First-principles data

crystal; symmetry; case; observed; method; remark; result
sanbornite (barium disilicate) (BaSi2O5); -; -; volume 15.05 Å³/atom (diffraction), density 3.7 g/cm³ (orthorhombic, 298 K), heat capacity 32.05 cal/(mol K) (298 K); r2SCAN; -; "volume at 300 K 15.34 Å³/atom; density at 300 K 3.70 g/cm³; static bulk modulus 57 GPa; bulk modulus at 0 K 56 GPa; bulk modulus at 300 K 54 GPa; heat capacity at constant pressure at 300 K 134.4 J/(mol K)"
silicon oxide phosphate (Si5O(PO4)6); R3̄; -; -; r2SCAN; -; "volume at 300 K 12.13 Å³/atom; density at 300 K 2.76 g/cm³; static bulk modulus 86 GPa; bulk modulus at 0 K 86 GPa; bulk modulus at 300 K 86 GPa; heat capacity at constant pressure at 300 K 518 J/(mol K)"
Ta6CoRh5; Immm; -; -; r2SCAN; -; "energy above hull 58 meV/atom; cohesive energy 7.05 eV/atom; states at Fermi level 0.76 per eV per atom; unenhanced Sommerfeld coefficient 21.4 mJ/(mol K²); density 14.91 g/cm³; formation energy with spin-orbit coupling -0.418 eV/atom"
a-Al-Y-O (cation ratio Al:Y = 64:36); -; -; -; r2SCAN+rVV10; a learned potential made the glass; "vibrational entropy at 300 K 1.97 k_B per atom; zero-point energy 79.7 meV/atom"
Nd₂Cd₃Zn₃Ge₃; P6̄2m; -; -; r2SCAN, quasi-harmonic to first order, at constant pressure, with the electrons' part, if any; -; heat capacity at constant pressure at 300 K by r2SCAN 274 J/(mol K)
amorphous W50B37Si8Ta5; -; -; -; r2SCAN; a learned potential made the glass; "vibrational entropy at 300 K 2.98 k_B per atom; zero-point energy 58.0 meV/atom"
monoclinic lanthanum vanadite (LaVO3); -; -; -; r2SCAN+U; -; "isochoric heat capacity (50 K) 16.0 J/(mol K); isochoric heat capacity (100 K) 42.5 J/(mol K); isochoric heat capacity (200 K) 81.5 J/(mol K); isochoric heat capacity (298 K) 100.0 J/(mol K); isochoric heat capacity (600 K) 117.5 J/(mol K); isochoric heat capacity (1000 K) 122.0 J/(mol K)"
BaPdAg₂Ga₄; R3̄m; (101̄0) slab, 3.8 Å thick; -; PBEsol+DMFT; -; electronic heat capacity coefficient γ 8.488 mJ/(mol K²)
Ca₂Pd₄SnSi₃; P4̄m2; -; -; r2SCAN; -; "energy above hull 60 meV/atom; cohesive energy 4.51 eV/atom; states at Fermi level 0.42 per eV per atom; unenhanced Sommerfeld coefficient 9.8 mJ/(mol K²); density 6.34 g/cm³; formation energy with spin-orbit coupling -0.728 eV/atom"
Ti₂Cu; I4/mmm; -; -; r2SCAN; -; "energy above hull 0.0 meV/atom; cohesive energy 4.54 eV/atom; states at Fermi level 0.45 per eV per atom; unenhanced Sommerfeld coefficient 3.15 mJ/(mol K²); density 5.80 g/cm³"
Na₂NiBeGa₄As₃; R3m; -; -; r2SCAN, harmonic; -; "ratio of the lowest phonon gap's upper edge to its lower (1 if there is no gap) by r2SCAN 1.11; zero-point energy by r2SCAN 34.3 meV per atom; vibrational entropy at 298 K by r2SCAN 358 J/(mol K)"
Zr-Y-Cu-Ti amorphous alloy (27 at.% Y, 22 at.% Cu and 22 at.% Ti, balance Zr); -; -; -; r2SCAN; a learned potential made the glass; "vibrational entropy at 300 K 4.69 k_B per atom; zero-point energy 25.2 meV/atom"
aluminum monoxycarbide (Al2CO); R3̄m; -; -; r2SCAN; -; "vibrational entropy (50 K) 0.4 J/(mol K); vibrational entropy (100 K) 5.6 J/(mol K); vibrational entropy (200 K) 26.0 J/(mol K); vibrational entropy (298 K) 48.4 J/(mol K); vibrational entropy (600 K) 103.2 J/(mol K); vibrational entropy (1000 K) 150.4 J/(mol K)"
ZrPd₅Al₄; P4/mmm; -; -; r2SCAN; -; "energy above hull 47 meV/atom; cohesive energy 4.91 eV/atom; states at Fermi level 0.42 per eV per atom; unenhanced Sommerfeld coefficient 10.0 mJ/(mol K²); density 8.11 g/cm³"
Ta6RhIr5; Immm; -; -; r2SCAN; -; "energy above hull 12 meV/atom; cohesive energy 8.03 eV/atom; states at Fermi level 0.69 per eV per atom; unenhanced Sommerfeld coefficient 19.7 mJ/(mol K²); density 18.84 g/cm³; formation energy with spin-orbit coupling -0.634 eV/atom"
CoNiGe; -; (10-10) film, about 11 Å thick (on the ordered crystal's own axes), with Pt for the outermost Co; -; PBEsol+DMFT; -; electronic heat capacity coefficient γ 7.443 mJ/(mol K²)